Computed values

Formula, Symmetry, Case, Method, Remark, Result, experimental value
hexagonal La2AgAuSi2, P-6m2, -, DFT (r2SCAN), -, mean imaginary dielectric constant ε₂ due to interband transitions at wavelengths of 800 to 2500 nm 25, -
cubic Sr2ScRuO6, Fm-3m, -, DFT (r2SCAN), has imaginary modes, largest imaginary phonon frequency -123 cm⁻¹; frequency of the highest phonon mode 836 cm⁻¹, -
orthorhombic NiSbSe, Pmn21, -, hybrid DFT (HSE06), -, maximum absolute local magnetic moment on Ni (atomic-sphere integration) 0.98 μB, -
TcSi, P213, -, DFT (r2SCAN), -, unscreened plasma frequency 3.22 eV; Fermi velocity v_F (rms) 2.82 ×10⁵ m/s; ρλ 14.3 ×10⁻¹⁶ Ω m², -
SbTeAt, C2/m, -, r2SCAN+rVV10, -, electron DOS mass m_de 0.44 m_e; conduction-band effective DOS at room temperature 7.3e+18 cm^-3; E_CB2 − E_CB1 0.84 eV; hole eff. mass 0.58 m_e; hole DOS mass m_dh 1.9 m_e; effective density of states in the valence band at room temperature 6.4e+19 cm^-3, -
monoclinic ordered ZnI1.5Cl1.5, C2, (11-2) facet, DFT (r2SCAN), -, E_surf 0.16 J m-2, -
β-MgCl2, P-3m1, -, r2SCAN+rVV10, -, V/N 22.1 Å3/atom, volume 22.68 Å³/atom (diffraction)
a-Si34.3Al4.2Ba3.3O18N40.1, -, -, r2SCAN+rVV10, a learned potential made the glass, density 3.240 g cm⁻³; Young modulus 173.562 GPa; ⟨CN_cation⟩ 4.339; average bond length 1.909 Å; energy of formation from the elements -1.674 eV atom⁻¹, -
monoclinic ordered ZnZr0.5Ti0.5Te3, Pm, -, r2SCAN+rVV10, -, density 5.90 g cm⁻³; decomposition energy ΔE_d (compound minus competing phases) 43 meV atom⁻¹; atomization energy per atom 3.67 eV atom⁻¹; N(E_F) 0.18 per eV per atom, -
tetragonal Sc2RuIr, P4/mmm, -, DFT (LDA), doubtful: it includes the strain energy of another functional's geometry, formation energy referenced to the Pm-3m phases of ScIr and ScRu -41.64 meV atom⁻¹, -
monoclinic Bi3InS6, Cm, "P_{S} center (site 3 of 6), site fraction 1/18", r2SCAN+D3(BJ), -, computed largest spacing between adjacent energy levels near the Fermi level 0.930 eV; computed E_LUMO − E_HOMO 0.000 eV, -
tetragonal BaRu4Ge4, I4/m, -, DFT (r2SCAN), -, CIE 1976 lightness 75; color coordinate a* 3; CIELAB b* 1; colour coordinate C* (CIELAB) 3, -
half-Heusler HfCoBi, -, -, PET-OMat-S (machine-learned potential), -, B_0 119 GPa, -
orthorhombic BaCuIn4, Cmcm, -, DFT (r2SCAN), "metallic, and in good metals electrons carry most of the heat", Pugh's ratio B/G 1.78; longitudinal acoustic velocity 3.38 km/s; speed of sound (transverse waves) 1.91 km/s; average speed of sound 2.13 km/s; θ_Debye 215 K; minimum phonon thermal conductivity 0.46 W/m-K, -
monoclinic LiVO3, C2/c, -, DFT (r2SCAN), -, density 2.73 g cm⁻³; decomposition energy ΔE_d (compound minus competing phases) -7 meV atom⁻¹; atomization energy per atom 5.48 eV atom⁻¹, density 3.0005 g/cm³ (monoclinic)
orthorhombic Mn2Rh, Cmcm, -, "r2SCAN+DMFT at 600 K with a fixed double counting, paramagnetic, from the conductivity under 0.5 eV", -, plasma energy ħω_p from σ_1(ω) below 0.5 eV in dynamical mean-field theory 4.38 eV, -